DFT results

According to vdW-DF-cx, stannous selenide (space group Pnma) has a calculated density of 6.31 g/cm^3, an E_compound − E_competing phases of -88 meV/atom and a density of states at the Fermi energy of 0.01 per eV per atom. Experiment gives SnSe (Pnma) a density of 6.179 g/cm³ (273 K).
At the r²SCAN+rVV10 level, K₂AgBiCl₆ (space group R3) shows a static dielectric constant κ of 9.9.
At the r²SCAN, for the best-conducting or the mean polarisation level, LiCuAl2 (space group P4/mmm) shows an Epl of the lowest plasmon mode (best-conducting or average polarization) of 15.81 eV.
According to r2SCAN meta-GGA, KYMn₂O₆ (space group P4/mmm) has an enthalpy of formation of -2.46 eV atom⁻¹.
At the DFT (PBE) level, AlB2-type ZrB2 (space group P6/mmm) (+1.6% uniaxial strain along [11-20]) shows a calculated bandgap energy of 0.00 eV.
At the r2SCAN meta-GGA level, KIBr4 (space group I4/mcm) shows a r2SCAN high-frequency relative permittivity of 4.62.
At the HSE06 hybrid DFT level, Tl₃OCl (space group R3̄) shows a net magnetic moment μ of 0.00 μ_B/atom.
According to r²SCAN+rVV10, TlCrS2 (space group R3m) has an average volume per atom of 20.4 A^3/atom. Measurements on it find a volume of 19.80 Å³/atom (diffraction).
At the GW (G0W0 from PBEsol) level, zincblende aluminum monophosphide (under an applied pressure of 1.5 GPa) shows a calculated bandgap energy of 2.24 eV. When AlP (F-43m) at ambient pressure is measured, the band gap is 2.5 eV (300 K).
At the HSE06 hybrid DFT level, NbSe2Cl2 (space group P-1) shows a calculated direct gap Eg^dir of 1.77 eV.
At the r²SCAN+rVV10 level, silver tetraiodobismuthate (space group P2/m) shows a net magnetic moment μ of 0.00 μ_B/atom.
According to r²SCAN+rVV10, NaV₂F₆ (space group P3̄1m) has a calculated density of 3.51 g/cm^3, an E_compound − E_competing phases of 27 meV/atom, a cohesion energy of 5.00 eV atom⁻¹ and a density of states at the Fermi energy of 0.65 per eV per atom.
At the r2SCAN meta-GGA level, LiHoCu₂Cl₆ (space group Pmn2₁) shows an average volume per atom of 23.5 A^3/atom.
According to Stillinger-Weber (force field), ZnHg2S2Se (space group P1) has an average volume per atom of 24.3 A^3/atom.
At the DFT-LDA level, NaLi2Sb (space group Fm-3m) (at 5 GPa) shows a calculated bandgap energy of 0.67 eV.
At the r2SCAN meta-GGA level, BaNdMn2O6 (space group P4/mmm) (remark: 4f moments left out) shows a net magnetic moment μ of 0.70 μ_B/atom.